Simulation summary

Calculations on Pd(111) on TiO2-ended SrTiO3(001) (cubic perovskite structure) with r2SCAN+rVV10 yield an equilibrium interface separation deq of 2.25 Å.

With r2SCAN+rVV10 and r2SCAN, we obtain for YAuTe2 (Ima2) a maximum squared thickness-shear coupling factor of 0.3 %, a maximum e31,f of 0.45 C/m² and a highest figure of merit for piezoelectric energy harvesting of 1.4 GPa.

Calculations on AgAlSe2 (P3m1, no. 156) (under uniaxial strain of +1.5% in the [1-100] direction, other dimensions fixed) with CHGNet 0.3.0 (machine-learned potential) (remark: doubtful: this method may have relaxed the cell to another structure than the given one) yield a frequency of the lowest Γ-point optical mode (negative values denote imaginary frequencies) of 27.76 cm^-1.

With r2SCAN+U+rVV10, we obtain for Cs2MoI5Br (I4mm, no. 107) a mean net atomic charge of Cs from Bader analysis of 0.83 e, a mean net atomic charge of Mo from Bader analysis of 1.30 e, a mean net atomic charge of I from Bader analysis of -0.46 e and a mean net atomic charge of Br from Bader analysis of -0.67 e.

With r2SCAN+rVV10, we obtain for LaLuO3(100) with an YPd3(110) overlayer a shortest interatomic distance across the interface of 2.16 Å.

Calculations on a WSi2 contact to Si(111), with H segregation with r2SCAN with HSE06 band edges (remark: this method failed its lab check) yield a Schottky barrier Φn of 0.54 eV and a Schottky barrier Φp of 0.58 eV.

Calculations on Sr2IrO4 (P4/mmm, no. 123) (-2% (100) biaxial strain) with HSE06 yield a maximum local spin moment of 1.751 μB. Measurements on unstrained Sr2IrO4 (single-layer Ruddlesden-Popper, tetragonal, I41/acd) find an ordered moment of 0.29 μB (for Ir, neutron powder diffraction).

With HSE12s+SOC, we obtain for W8NbMo (P-1) (-4.5% biaxial strain in the (001) plane) a cell volume per atom of 15 Å³/atom.

With r2SCAN+rVV10, we obtain for Ti2SSeTe2 (P3m1) (-3.6% biaxial strain in the (0001) plane) a strain component in the direction normal to (0001) of 1.950 %.

Calculations on the (2-1-14) face of AgTi3S6 (P-31c, no. 163) (outermost layer 3 S, subsurface AgTi3) with r²SCAN yield an outward displacement of the outermost S atoms relative to the slab centre of -0.04 Å.

Calculations on KY2AgO4 (P-3m1, no. 164) (temperature: 300) with r²SCAN yield a κL along c at 300 K (r2SCAN-BTE) of 4.88 W/(m·K).

With HSE06, we obtain for the (0 0 1) face of RhAsS (P213, no. 198) (thickness t = 8.6 Å) a calculated band gap of 0.7 eV. Experiment gives bulk RhAsS (phase not stated) a band gap of 1.2 eV.

Calculations on interstitial zinc (Zn_{i}) diffusion in Zn4TeSe3 (R3m, no. 160) (ion charge: 2, path: the easiest that leads in all three directions) with r2SCAN+rVV10 on a learned potential's paths yield an Em (3D) of 0.92 eV.

Calculations on LiRhSe2 (P-3m1, no. 164) with PET-OMat-S (machine-learned potential) yield a formation energy per atom of -0.7 eV atom⁻¹.

Calculations on BaPtH6 (R-3m) with r²SCAN yield an in-plane (ab) electron effective mass of 0.45 m₀ and a me*[001] of 0.50 m₀.

Calculations on a vertical Sb2Te3/SnS2 heterostructure of monolayers with HSE06 with r2SCAN's spin-orbit shift (remark: unreliable, as it has next to no gap) yield a calculated energy gap of the bottom layer of 2.457 eV and a calculated energy gap of the top layer of 0.718 eV.

Calculations on Pd vacancy in PdB2O4 (I-42d) (site 4a at 0 0 0) with r2SCAN with HSE06 band edges (remark: further charges may be stable) yield a double acceptor level (-1/-2) above Ev of 1.26 eV and a double acceptor level (-1/-2) below Ec of 1.67 eV.

Calculations on melt-quenched amorphous Te49Se38Sb13 with r2SCAN with HSE06's shift (remark: a learned potential made the glass) yield a refractive index n at λ = 1550 nm of 4.328.

Calculations on Li10BaLa4Al4SiO20 (I-42m) with PBEsol, at the ground state's structure yield a predicted Ce³⁺ 5d level position below the host CBM of 0.78 eV.

With r2SCAN with HSE06 band edges, we obtain for a vacancy on the oxygen sublattice in Sr2SmSbO6 (P21/c, no. 14) (4e site, x = 0.18, y = 0.03, z = 0.27, in the growth limit that most favours the defect) (remark: further charges may be stable) a formation energy at the VBM for charge state +2 of -3.88 eV, a formation energy at the VBM for charge state +1 of -1.08 eV and a formation energy at the VBM for charge state 0 of 1.76 eV.

Calculations on Ti3RePd10Cu2 (Pmmm) with r²SCAN yield a magnetic moment per atom of 0.3 μB/atom.

With r2SCAN+rVV10, we obtain for BaNpS3 (Pnma, no. 62) a me*[001] of 2.0 m₀, a me*[010] of 2.1 m₀ and a me* along a of 2.3 m₀.

Calculations on LaAlIrO6 (P-31c) with r2SCAN shifted to the HSE06 gap yield an ordinary index no at 589 nm (E ⊥ c) of 3.14 and a refractive index for 589 nm light polarised parallel to the c-axis of 2.77.

Calculations on La5Bi4S (Immm, no. 71) with r2SCAN+rVV10 yield an absorption cross section per unit volume of a small sphere in water from 400 to 700 nm of 11 μm²/μm³ and an absorption cross section per unit volume of a small sphere in water from 700 to 1350 nm of 3.9 μm²/μm³.

With r2SCAN+rVV10, we obtain for InGeS3 (P-31m) a maximum directional lattice thermal conductivity at 300 K from the Boltzmann transport equation with r2SCAN of 7.20 W/(m·K).

Calculations on ScHfAu2 (Fm-3m) with HSE06 (remark: doubtful: it includes the strain energy of another functional's geometry) yield a formation energy per atom of -0.6 eV atom⁻¹.

Calculations on the (103) surface of ZrTaOs (Imma) with r²SCAN yield a surface energy σ of 2.8 J/m^2.

With HSE06 + SOC, we obtain for n-type conduction in RhSbS (P213, no. 198) a S (300 K, doping 1e+18 cm⁻³) of -677 uV/K, a S (300 K, doping 1e+19 cm⁻³) of -479 uV/K, a S (300 K, doping 1e+20 cm⁻³) of -283 uV/K and a S (300 K, doping 1e+21 cm⁻³) of -111 uV/K.

With r²SCAN, we obtain for BaMg3Rh2 (P6/mmm, no. 191) a D(EF) of 0.40 per eV per atom.

With r²SCAN, we obtain for HgCu3O2 (P2, no. 3) a frequency of the lowest Γ-point optical mode (negative values denote imaginary frequencies) of 31.28 cm^-1.

Calculations on LiSbS2 (R-3, no. 148) with r²SCAN yield an elastic stiffness C15 of -3.4 GPa.

With rev-vdW-DF2, we obtain for 1T-VTe2 (P-3m1, no. 164) (magnetic moments reversed on every other (0001) plane) a calculated band gap of 0.0 eV.